Calculated properties

With r2SCAN+rVV10, we obtain for K2RhBr5 (Cmcm) a formation energy relative to the convex hull of 37 meV per atom, a cohesion energy of 3.12 eV per atom and a density of 3.83 g/cm3. With r2SCAN meta-GGA, we obtain for CoNi9Ge2 (P4/mmm) a Ge NQCC (absolute value) of 2.20 MHz and a maximum germanium nuclear quadrupole resonance (NQR) frequency of 0.367 MHz. Calculations on Hf3CuSi3 (C2/m) with r2SCAN meta-GGA yield an Im ε_inter at ħω = 0.5 eV of 45, an Im ε_inter at ħω = 0.75 eV of 36, an Im ε_inter at ħω = 1 eV of 32, an Im ε_inter at ħω = 1.25 eV of 27, an Im ε_inter at ħω = 1.5 eV of 25 and an Im ε_inter at ħω = 2 eV of 21. With r2SCAN meta-GGA, we obtain for Zr6CS3 (P21/c) an EFG tensor eigenvalue Vzz for C of -0.38 ×10²¹ V/m² and an asymmetry parameter η of the C EFG tensor of 0.72. With r2SCAN meta-GGA, we obtain for Fe13Co3 (Amm2) a net magnetization of 2.49 Bohr magnetons per atom. Calculations on fcc Co(100)/Cr3C2(001) with r2SCAN+rVV10 yield a shortest distance across the interface of 2.22 Å. With PET-MAD-S 1.6 (machine-learned potential), we obtain for α-SnS (-2.25% uniaxial strain parallel to [010]) an average volume per atom of 25.3 Å³ per atom. In the lab, unstrained SnS (Pnma) shows a volume of 24.54 Å³/atom (diffraction). Calculations on Sc3VC4 (Immm) with r2SCAN meta-GGA yield an average volume per atom of 11.7 Å³ per atom. Calculations on NbOICl2 (C2) with r2SCAN+rVV10 yield a density of states effective mass for electrons of 8.3 m_e, an effective density of states in the conduction band at 300 K of 6e+20 cm^-3, an energy separation to the next conduction band of 0.04 eV, a hole effective mass mh* of 2.7 m_e, a hole density-of-states effective mass of 4.1 m_e and a NV (300 K) of 2.1e+20 cm^-3. With r2SCAN+U, we obtain for Li2NiMnTi2O8 (C2/m) a heat of formation of -2.51 eV per atom. Calculations on BePb3S3Se (R3m) with DFT (PBEsol) (remark: without LO-TO splitting) yield an ω_max(Γ) of 322 cm⁻¹. With r2SCAN+rVV10, we obtain for C16H8Cl2N6NiO4 (P-1) an EFG tensor eigenvalue Vzz for Ni of -7.22 ×10²¹ V/m², an asymmetry parameter η of the Ni EFG tensor of 0.19, a Ni NQCC (absolute value) of 28.3 MHz, a maximum nickel nuclear quadrupole resonance (NQR) frequency of 14.2 MHz, an EFG tensor eigenvalue Vzz for Cl of -9.73 ×10²¹ V/m² and an asymmetry parameter η of the Cl EFG tensor of 0.31. Calculations on Na2AgNpSe4 (P2/m) with r2SCAN meta-GGA yield a nearest-neighbour Ag–Se distance of 2.74 Å, a nearest-neighbour Np–Se distance of 2.75 Å and a nearest-neighbour Na–Se distance of 2.97 Å. With r2SCAN+rVV10, we obtain for C22H18CoN2O10 (P-1) a computed monolayer band gap of 1.10 eV. Calculations on Cl on O's site in Sr3B6O11F2 (P21) (site 2a at 0.05 0.48 0.45) with r2SCAN with HSE06 band edges yield a luminescence band width at 300 K for capture of a hole by the defect with charge -1 of 1.11 eV. With r2SCAN meta-GGA, we obtain for RbCrVS3 (P21/m) a mean Rb Bader volume of 26.4 Å^3, a mean Cr Bader volume of 11.1 Å^3, a mean V Bader volume of 10.4 Å^3 and a mean S Bader volume of 26.9 Å^3. Calculations on CsPdS (C2/m) with r2SCAN+rVV10 yield an intraband plasma frequency of 2.98 eV, a root-mean-square Fermi velocity of 6.74 ×10⁵ m/s, a product of resistivity and mean free path of 38.5 ×10⁻¹⁶ Ω m², a smallest principal plasma frequency of 0.17 eV, a Drude plasma energy (maximum over directions) of 5.06 eV and a ρλ product along the best axis of 13.5 ×10⁻¹⁶ Ω m². Calculations on Nb2NiRuSn2 (I-42d) with r2SCAN meta-GGA yield a VB1–VB2 splitting of 0.40 eV. With r2SCAN meta-GGA, we obtain for Ni4Zn5Ga (C2/m) an electron occupation of the 3d subshell per nickel atom of 9.0, a centre of gravity of the occupied Ni 3d states with respect to the Fermi energy of -1.89 eV, an electron occupation of the 3d subshell per zinc atom of 10, a centre of gravity of the occupied Zn 3d states with respect to the Fermi energy of -7.38 eV, an electron occupation of the 4s subshell per gallium atom of 1.4 and a centre of gravity of the occupied Ga 4s states with respect to the Fermi energy of -7.23 eV. With vdW-DF2, we obtain for Hf2SnGeO8 (I-4m2) (+2.25% shear strain between [110] and [001]) an effective mass of electrons of 0.44 m_e. With isotropic Eliashberg theory in r2SCAN, we obtain for SrNiSi3 (I4mm) a Tc (iso. Eliashberg, r2SCAN, incl. any SOC correction) of 0.8 K. Calculations on YC (Cmcm) (on the lattice of YB) with HSE06 hybrid DFT yield a min. optical phonon freq. at Γ (imag. as negative) of -615.1 cm⁻¹. Calculations on K3Tm3NpS8 (R-3m) with HSE06 hybrid DFT (remark: 4f levels left out) yield a computed energy gap of 2.98 eV. With r2SCAN+rVV10, we obtain for C9H13EuN4O9 (P-1) a net magnetization of 0.17 Bohr magnetons per atom.